Calculated properties

When Ba (Im-3m) at ambient pressure is measured, the heat capacity is 28.1 J/(mol K) (298.15 K, evaluated compilation) and the standard entropy is 62.5 J/(mol K) (298.15 K, evaluated compilation). With DFT (PBEsol), we obtain for bcc Ba (at 3 gigapascals) a CP(T = 300 K) of 25.60 J/(mol K) and a S(298.15 K) of 60.21 J/(mol K).

With DFT (PBEsol), we obtain for ZnMgBeTe3 (space group P3m1, No. 156) a CP(T = 300 K) of 138.30 J/(mol K), a S(298.15 K) of 215.94 J/(mol K) and a long-wavelength index of refraction (isotropic average) of 2.717.

Calculations on NaCl-type BiSc with DFT (PBEsol) yield a CP(T = 300 K) of 48.76 J/(mol K) and a S(298.15 K) of 80.08 J/(mol K).

As measured, RbCl (B1, Fm-3m) at ambient pressure has a standard entropy of 95.9 J/(mol K) (298.15 K). As measured, RbCl (Fm-3m) at ambient pressure has a heat capacity of 52.4 J/(mol K) (298.15 K, evaluated compilation). Calculations on rock-salt RbCl (space group Fm-3m) (at 2 GPa) with DFT (PBEsol) yield a CP(T = 300 K) of 49.96 J/(mol K) and a S(298.15 K) of 88.48 J/(mol K).

With DFT (PBEsol), we obtain for YAlN2 (space group P3m1) a CP(T = 300 K) of 74.28 J/(mol K), a S(298.15 K) of 70.88 J/(mol K), a long-wavelength index of refraction (isotropic average) of 2.501 and a birefringence (ne − no) of -0.136.

With DFT (PBEsol), we obtain for ordered CuIn0.5Ga0.5Te2 (space group I-4, No. 82) a CP(T = 300 K) of 96.84 J/(mol K) and a S(298.15 K) of 167.40 J/(mol K).

Calculations on Zn2BeS3 (space group P3m1, No. 156) with DFT (PBEsol) yield a CP(T = 300 K) of 128.46 J/(mol K), a S(298.15 K) of 149.10 J/(mol K), a long-wavelength index of refraction (isotropic average) of 2.411 and a birefringence (ne − no) of 0.024.

As measured, NiP2 (Pa-3) has a heat capacity of 66.96 J/(mol K) (cubic pyrite type, ceramic, 303.64 K, calorimetry with 4He cooling). As measured, NiP2 (C2/c) has a standard entropy of 73.3 J/(mol K) (298 K). Calculations on cubic NiP2 (space group Pa-3, No. 205) with DFT (PBEsol) (remark: doubtful: the result may have an error that comes from the set-up or the analysis) yield a CP(T = 300 K) of 62.55 J/(mol K) and a S(298.15 K) of 57.18 J/(mol K).

As measured, Rb (Im-3m) at ambient pressure has a heat capacity of 30.9 J/(mol K) (298 K). As measured, Rb (bcc, Im-3m) at ambient pressure has a standard entropy of 76.8 J/(mol K) (298 K). Calculations on Rb (space group Im-3m, No. 229) (at 2 gigapascals) with DFT (PBEsol) yield a CP(T = 300 K) of 25.87 J/(mol K) and a S(298.15 K) of 65.34 J/(mol K).

Measurements on Sn (Fd-3m) find a heat capacity of 25.8 J/(mol K) (298.15 K, evaluated compilation) and a standard entropy of 44.1 J/(mol K) (298.15 K, evaluated compilation). With DFT (PBEsol), we obtain for α-Sn a CP(T = 300 K) of 24.24 J/(mol K) and a S(298.15 K) of 44.21 J/(mol K).

Measurements on KBr (Fm-3m) at ambient pressure find a heat capacity of 12.82 cal/(mol K) (298 K) and a standard entropy of 97 J/(mol K) (298 K). With DFT (PBEsol), we obtain for NaCl-type KBr (at 3 gigapascals) a CP(T = 300 K) of 49.70 J/(mol K) and a S(298.15 K) of 86.52 J/(mol K).